DFT results

Formula, Symmetry, Case, Theory, Remark, Result, expt.
TiCoAg₂, P4mm, lattice fixed to that of TiCoCu₂, PBEsol, -, "bulk resistivity × MFP, basal plane 10.68 10⁻¹⁶ Ω m²; ρ0 × λ (∥ c) 38.13 10⁻¹⁶ Ω m²", -
YAlC, Cmcm, -, PBEsol, -, resistivity of a square wire of width 8 nm at 300 K 39.7 micro-ohm cm, -
NaMo₆Se₈, R3̄, -, r²SCAN, -, "width of the hyperbolic energy window 0.00 eV; chroma 4; lightness in CIE L*a*b* colour space 69; a* (+ red, − green) -3; b* value 3; smallest principal value of ħω_p 1.10 eV", -
GaI₃, P2₁/c, -, r²SCAN+D4, -, volume 41.7 Å^3/atom, volume = 41.08 Å³/atom (diffraction)
calcite-type MgCO₃, -, -, AFQMC on cohesion (with the RPA's size correction), -, cohesive energy from auxiliary-field quantum Monte Carlo 5.71 eV/atom; proportion of the cohesion energy arising from correlation effects 33 %, cohesive energy = 2707.7 kJ/mol (enthalpy of atomisation at 298 K)
Ta₄MoS₁₀, Cm, "two-dimensional (2D) nanosheet, 1-layer slab", PBE+D3(BJ), -, cleaving energy 0.55 J m⁻², -
CaSrZr2O6, Pmm2, -, r²SCAN+rVV10, -, me* 0.68 m₀, -
GaB₃N₃As, Cm, "two-dimensional (2D) nanosheet, 2 layers thick", PBE+D3(BJ), -, cleaving energy 0.46 J m⁻², -
"GaN: GaN with 1 C, 1 Mg and 1 H added, and 1 Ga and 1 N removed, in charge state −1, structure ed9249", -, -, r²SCAN, -, ΔE vs. initial structure -1.83 eV, -
baryte (BaSO₄), -, -, evGW0, -, calculated band gap Eg 9.95 eV, -
body-centered cubic V, -, under 12 GPa pressure, r²SCAN, doubtful, ρ(300 K) 24.4 micro-ohm cm, V (Im-3m) at ambient pressure: resistivity = 19.9 μΩ cm (293 K)
VMnSb4, I422, -, r²SCAN, -, total magnetic moment per atom 0.33 μB per atom, -
Sr2MgMn2Bi2O2, I4/mmm, -, r²SCAN, -, "calculated smallest direct band-gap energy Eg,dir 0.78 eV", -
kyawthuite (BiSbO4), C2/c, -, DD-r²SCANH with spin-orbit coupling, -, "DD-r²SCANH direct–fundamental gap difference Eg,dir − Eg 0.09 eV", -
RbBiCo₂O₆, P312, treated as non-magnetic, r²SCAN+rVV10, -, "calculated smallest direct band-gap energy Eg,dir 1.96 eV", -
GeSb₂S₂Te₂, R3m, "two-dimensional (2D) nanosheet, 2 layers thick", rVV10, -, cleaving energy 0.82 J m⁻², -